Computed values

monoclinic CsPb(CO3)2 (space group No. 15) was studied in r2SCAN, where its number of electrons in occupied 5p states per Cs atom equals 6.0, its band center ε_5p − EF of occupied Cs states equals -6.53 eV, its number of electrons in occupied 6s states per Pb atom equals 1.7, its band center ε_6s − EF of occupied Pb states equals -5.83 eV, its number of electrons in occupied 6p states per Pb atom equals 0.9 and its band center ε_6p − EF of occupied Pb states equals -5.36 eV.
Within r2SCAN, spinel CdSc2S4 is found to have an EFG asymmetry (S) of 0.00, a magnitude of the S quadrupole coupling constant of 7.70 MHz and a frequency of the uppermost S NQR line of 3.85 MHz.
Within r2SCAN+rVV10 with HSE06 band edges, a cubic CrN (100)/cubic RbMnF3 (100) heterostructure is found to have a VBM of CrN relative to RbMnF3 of 2.32 eV and a CBM of CrN relative to RbMnF3 of -1.55 eV.
hexagonal YSH (space group No. 194) (+2% biaxial strain in the (11-20) plane) was studied in PET-OMat-S (machine-learned potential), where its volume per atom equals 15.6 Å³ per atom.
VO2 (space group Pbca) was studied in r2SCAN+U, where its vibrational contribution to the free energy at 50 K equals 75 meV atom⁻¹, its vibrational contribution to the free energy at 100 K equals 74 meV atom⁻¹, its vibrational contribution to the free energy at 200 K equals 69 meV atom⁻¹, its vibrational contribution to the free energy at 298 K equals 56 meV atom⁻¹, its vibrational contribution to the free energy at 600 K equals -16 meV atom⁻¹ and its vibrational contribution to the free energy at 1000 K equals -166 meV atom⁻¹.
CuInGa4Te8 (space group P-42m) was studied in HSE06, where its calculated band-gap energy equals 1.03 eV.
Within r2SCAN, tetragonal Nb14VSn (space group No. 123) is found to have a formation energy from the elements of -0.02 eV atom⁻¹.
orthorhombic Cu5Au6Zn (space group No. 71) was studied in r2SCAN, where its volume per atom equals 14.7 Å³ per atom.
orthorhombic Zr3Ni5 (space group No. 63) was studied in r2SCAN, where its interband contribution to ε2 at 3 eV equals 16 and its interband contribution to ε2 at 5 eV equals 8.4.
La5GeS5 (space group C2/m) was studied in r2SCAN+rVV10, where its maximum ρλ over the transport axes equals 57.3 ×10⁻¹⁶ Ω m².
tetragonal Ba3HfO5 (space group No. 140) was studied in r2SCAN, where its formation energy from the elements equals -3.13 eV atom⁻¹.
tetragonal Ti2Fe3Al (space group No. 123) was studied in r2SCAN, where its maximum ρλ over the transport axes equals 12.5 ×10⁻¹⁶ Ω m².
Within PET-OMAD-S (machine-learned potential), orthorhombic Cu2CdSnSe3Te (space group No. 39) is found to have a polycrystalline transverse sound velocity of 1.777 km s⁻¹ and a Debye temperature from elastic wave velocities of 202.7 K.
Within r2SCAN, monoclinic BaPt2Si2 (space group No. 12) is found to have an average volume of barium atoms by Bader partitioning of 27.6 Å^3, an average volume of platinum atoms by Bader partitioning of 24.6 Å^3 and an average volume of silicon atoms by Bader partitioning of 17.8 Å^3.
Within MACE-MPA-0 (machine-learned potential), hexagonal ZrSiO4 (space group No. 186) (remark: without LO-TO splitting) is found to have a highest phonon wavenumber at q = 0 (without LO–TO splitting) of 980 cm-1. In experiments on ZrSiO4 (zircon, tetragonal, I41/amd), the highest zone-centre phonon is 1008 cm⁻¹ (Raman spectroscopy).
The (110) surface of MgTiTa (space group P4/nmm) (6.9 Å film) was studied in EAM (force field), where its surface energy σ equals 1.17 J/m2.
Within r2SCAN+U, MnFe7(PO4)8 (space group Pm) is found to have a me* at 2° from the (100) plane normal of 6.4 m₀ and an effective mass of electrons along the crystallographic b axis of 22 m₀.
rhombohedral Bi2Sb2Te3Se3 (space group No. 160) (at 300 K) was studied in r2SCAN+rVV10, where its κL equals 1.5 W/(m·K), its isotopically pure κph equals 1.5 W/(m·K), its κ_lat (grain size 100 nm) equals 1.1 W/(m·K), its lattice thermal diffusivity equals 1.1 mm²/s, its ρc_v equals 1.31 MJ/(m³ K) and its heat-capacity-weighted relative anharmonic linewidth (% of phonon frequency) equals 3.7.
Valence-band holes in triclinic Al17O21N3 (space group No. 1) was studied in r2SCAN + SOC (remark: The holes are so heavy that they may hop rather than move in bands, which the calculation assumes), where its 300 K Seebeck coefficient when doped to 1e+18 carriers per cubic centimeter equals 738 uV/K, its 300 K Seebeck coefficient when doped to 1e+19 carriers per cubic centimeter equals 539 uV/K, its 300 K Seebeck coefficient when doped to 1e+20 carriers per cubic centimeter equals 341 uV/K and its 300 K Seebeck coefficient when doped to 1e+21 carriers per cubic centimeter equals 137 uV/K.
orthorhombic NbMo2 (space group No. 63) was studied in TPSS, where its density of states within about 0.2 eV of the Fermi energy equals 0.513 states/eV per atom.
Electrons in the conduction band of orthorhombic CaAg2GeSe4 (space group No. 23) was studied in HSE06 + SOC, where its 600 K Seebeck coefficient when doped to 1e+18 carriers per cubic centimeter equals -450 uV/K, its 600 K Seebeck coefficient when doped to 1e+19 carriers per cubic centimeter equals -265 uV/K and its 600 K Seebeck coefficient when doped to 1e+20 carriers per cubic centimeter equals -123 uV/K.
tetragonal Bi2Cu2HfO4S2 (space group No. 139) was studied in r2SCAN, where its magnitude of the S quadrupole coupling constant equals 3.66 MHz and its frequency of the uppermost S NQR line equals 1.83 MHz.
Within r2SCAN, hexagonal WRu3 (space group No. 187) is found to have a volume per atom of 14.1 Å³ per atom.
hexagonal PaPt3 (space group No. 194) was studied in r2SCAN, where its mean net atomic charge of Pa from Bader analysis equals 1.96 e and its mean net atomic charge of Pt from Bader analysis equals -0.65 e.